HSE06 gives ZrCdN2 in P3m1, trigonal a θD from elastic constants of 427.3 K. r2SCAN+rVV10 shifted to the HSE06 gap gives ZnGa2Br8 in C2/m a threshold energy for direct absorption of 1 per micrometer of 4.26 eV, a computed absorption threshold measured from the band-gap energy of 0.10 eV, a threshold energy for direct absorption of 10 per micrometer of 4.91 eV, a direct optical absorption coefficient α at λ = 589 nm of 0.00 per μm and a η_max of an ideal 0.5 μm thick solar cell (direct transitions only) of 0.0 %. r2SCAN with HSE06 band edges gives Se on Zn's site in CdZn7Se8 in F-43m (site 24g at 0.0 0.25 0.25) (remark: further charges may be stable) a zero-phonon line for electron capture in charge state +1 of 1.64 eV, a relaxation energy for electron capture in charge state +1 of 0.43 eV, an average phonon energy for electron capture in charge state +1 of 21 meV, a lower bound on the Huang–Rhys factor S for electron capture in charge state +1 of 20.7, a classical ΔEb for nonradiative electron capture at charge +1 of 0.86 eV and a peak photon energy emitted if electron capture by the +1 charge state is radiative of 1.21 eV. r2SCAN+rVV10 with HSE06 band edges gives the cubic PtAl(110)/cubic Ca3PN(110) contact (remark: this method failed a lab check: a barrier's change between two metals on one substrate) an electron injection barrier of 1.06 eV and a hole injection barrier of 0.56 eV. r2SCAN gives CoBiAs in P21/c an E_form of -0.1 eV/atom. HSE06 predicts that AgCu3Ti2 in P-6m2, hexagonal has a D(E) averaged from about 0.4 eV below to about 0.4 eV above EF of 0.572 states/eV per atom, a Voigt–Reuss–Hill shear modulus of 50.21 GPa, a modulus of elasticity (Hill average) of 133.3 GPa, a highest Γ-point phonon frequency of the simulation cell of 239.4 1/cm, an energy relative to the composition-weighted average of TiCu2 and TiAg2 in their P6/mmm forms of 30.54 meV/atom and a ν_VRH of 0.328. r2SCAN predicts that InCuGeS4 in I-4, tetragonal (evaluated at temperature T = 300 K) has a median mean free path of heat carriers of 110 nm, a v_median of heat-carrying phonons of 2.3 km s⁻¹ and a median heat-carrier lifetime of 39 ps. r2SCAN+U gives BaCaVF6 in P-31c a conduction-band effective mass of 0.57 m_e. r2SCAN+D3(BJ) gives C14H6Br2O2 in P-1 (at 2 GPa) an atomic volume of 10 Å^3/atom. As measured, C14H6Br2O2 (P-1) at ambient pressure has a volume of 11.91 Å³/atom (100 K, diffraction). r2SCAN+U predicts that MnP3O9 in P-1, triclinic has an atomic volume of 13 Å^3/atom. Experimentally, MnP3O9 (Pccn) has a volume of 12.66 Å³/atom (diffraction). r2SCAN+rVV10 gives SnLi2TeO6 in Pnn2, orthorhombic a crystal density of 5.48 g/cm^3, a signed distance to the hull of all other phases (positive above) of -12 meV/atom and an energy of cohesion of 4.44 eV/atom. r2SCAN+rVV10 gives a small electron polaron in Au3K3Sb2 in R-3m, rhombohedral (remark: no self-trapped carrier was found) a self-trapping energy EST of 0.00 eV.